Simulation summary

| Compound | Symmetry | System | Theory | Remark | Result | experiment |
|---|---|---|---|---|---|---|
| Hf1 Mo1 Se1 Te3 | P3m1, No. 156 | (0001) biaxial strain, ε∥ = +2%, ε⊥ = 0 | DFT-LDA | - | theoretical band gap 0.00 eV | - |
| NaCdP | P4/nmm | - | r²SCAN+rVV10 | - | theoretical band gap 0.73 eV | - |
| Ca1 Pd1 Zn1 | Pnma, No. 62 | - | r2SCAN meta-GGA | - | width of the energy window where the principal components of Re ε differ in sign 0.00 eV; C* value in CIELAB colour space 12; color coordinate L* 86; a* -6; CIE 1976 colour parameter b* 11; smallest eigenvalue of the plasma frequency tensor 4.47 eV | - |
| Be1 Zr2 | I4/mcm, No. 140 | - | PBEsol with the coupling to phonons | - | Sommerfeld constant γ 15.34 mJ/(mol K²) | - |
| Cr1 O8 Ti3 | P-4m2, No. 115 | - | r²SCAN+U | - | ΔEf -2.95 eV atom⁻¹ | - |
| F6 Ra1 Si1 | R-3m, No. 166 | - | HSE06 hybrid DFT | - | theoretical band gap 9.53 eV | - |
| Hg1 Te3 Zn2 | I-4m2, No. 119 | - | DFT (PBEsol) | - | lowest q = 0 optical phonon frequency ν_opt (minus sign if imaginary) 26.09 cm-1; directionally averaged lattice thermal conductivity κL at 300 K 2.347 W m-1 K-1; κ_lat ⊥ c at 300 K 2.790 W m-1 K-1; Tr(κL)/3 at 300 K with zero isotopic mass variance 2.378 W m-1 K-1 | - |
| IrCo2Ni | P21/m | - | DFT (PBE) | - | mean atomic volume 12.0 Å^3/atom | - |
| Al1 Si3 Ti2 | Amm2, No. 38 | - | r2SCAN meta-GGA | - | ΔEf -0.55 eV atom⁻¹ | - |
| MnSiO3 | R-3 | - | r²SCAN+U | - | mean atomic volume 9.5 Å^3/atom | MnSiO3 (P-1): volume 11.60 Å³/atom (diffraction) |
| Na2ScH4 | R-3m | - | r²SCAN+rVV10 | - | width of the transparency window above the lowest plasmon 0.11 eV; width of the energy window where the principal components of Re ε differ in sign 0.73 eV; C* value in CIELAB colour space 16; color coordinate L* 56; a* 10; CIE 1976 colour parameter b* 12 | - |
| F4 Fe1 Tl1 | Ama2, No. 40 | - | DFT (PBE) | - | maximum local magnetic moment 3.72 μ_B; μ_0M_s 0.00 T; FM stabilisation energy against the most favourable competing order -86 meV per magnetic atom | - |
| Ba1 Li1 P1 | P63/mmc, No. 194 | - | r²SCAN+rVV10 | - | mean atomic volume 25.4 Å^3/atom | - |
| TaO2(ClO2) | P2 | - | r²SCAN+rVV10 | - | ΔEf -1.63 eV atom⁻¹ | - |
| ZrIrB | Pmma | - | r2SCAN meta-GGA | - | mean atomic volume 13.5 Å^3/atom | - |
| Be1 Si1 Sr1 | P-6m2, No. 187 | - | linear response in PBEsol | - | electron-phonon coupling strength 0.37 | - |
| Hf2 S2 Se4 Zr1 | Cm, No. 8 | two-dimensional structure, 1-layer slab | rVV10 | - | energy of cleavage 0.37 J m-2 | - |
| rutile SnO2 | P42/mnm, No. 136 | ε_[001] = -1%, uniaxial | HSE06@PBE | - | theoretical band gap 2.79 eV | SnO2 (P42/mnm): band gap 3.5 eV (n-type electrode) |
| hexagonal RbMnCl3 | - | - | r²SCAN+U | - | theoretical band gap 4.70 eV | - |
| Cu4 S5 Sn1 | I-4, No. 82 | - | DFT (PBEsol) | - | magnetic moment 0.00 Bohr magnetons per atom | - |
| Cl6 Cs2 Na1 Y1 | Fm-3m, No. 225 | - | the RPA on the volume (on PBEsol's orbitals) | - | equilibrium volume V0 within the random phase approximation (RPA) 30.45 Å^3/atom | volume 30.97 Å³/atom (diffraction) |
| Zr | Fm-3m, No. 225 | - | DFT (PBEsol) | - | K0 96 GPa | Zr (hcp (alpha), P63/mmc): bulk modulus 92 GPa (300 K, XRD P-V-T data) |
| Mg1 O4 Zn3 | P-43m, No. 215 | - | rigid-ion Morse (force field) | - | mean atomic volume 11.8 Å^3/atom | - |
| Ca1 In1 Pt1 | Pnma, No. 62 | - | the RPA on formation and cohesion (on PBEsol's orbitals) | from fcc In | RPA energy of formation ΔEf -0.85 eV atom⁻¹ | - |
| Mg1 O3 Zn2 | P3m1, No. 156 | - | PBE0 | - | theoretical band gap 3.69 eV | Mg1 O3 Zn2 (alloy, P63mc): band gap 3.99 eV (film, optical transmission) |
| Pb2GeS4 | C2/c | - | mBJ | - | theoretical TB-mBJ bandgap 0.95 eV | Pb2GeS4 (α, monoclinic, P21/c): band gap 2.29 eV |
| ε-Ti2N | - | under biaxial strain of +3.6% in the (001) plane | MACE-MPA-0 (machine-learned potential) | - | strain-induced change in total energy 33.64 meV atom⁻¹; ⟨σ∥⟩ (tension positive) 11.31 GPa | - |
| 4H-SiC with aluminum and tin doping concentrations of 10^20.5 and 10^17.2 cm^-3, respectively, grown at 1950 °C, an anion share of 1 and a hydrogen pressure of 10^−1 bar | - | - | VASP (PBEsol with hybrid band edges) | hydrogen from H2 or its compound with the anion, whichever gives it the lower chemical potential | log10 of the free hole concentration p in cm⁻³ 18.05; supersaturation expressed as a chemical potential difference 0.329 eV | - |
| CsCl-type RhAl | - | at 4.5 gigapascals | r2SCAN meta-GGA | - | λe-ph 0.111; electron mean free path (EMFP) at 300 K 63.77 nm | - |
| PtAu2Te6 | P-31m | - | r²SCAN+rVV10 | - | highest Drude plasma frequency along any direction 6.25 eV; mean in-plane plasma energy ħω_p 5.33 eV | - |
| Mg5Hg3Sb | P63/mcm | anion: Sb | r2SCAN meta-GGA | - | ΔE_hydrolysis (to SbH3) -1.74 eV per H₂O | - |
| Al3 Ir1 | P63/mmc, No. 194 | under biaxial strain of -3% in the (0001) plane | WC | - | density of states within about 0.2 eV of the Fermi energy 0.235 states/eV per atom | - |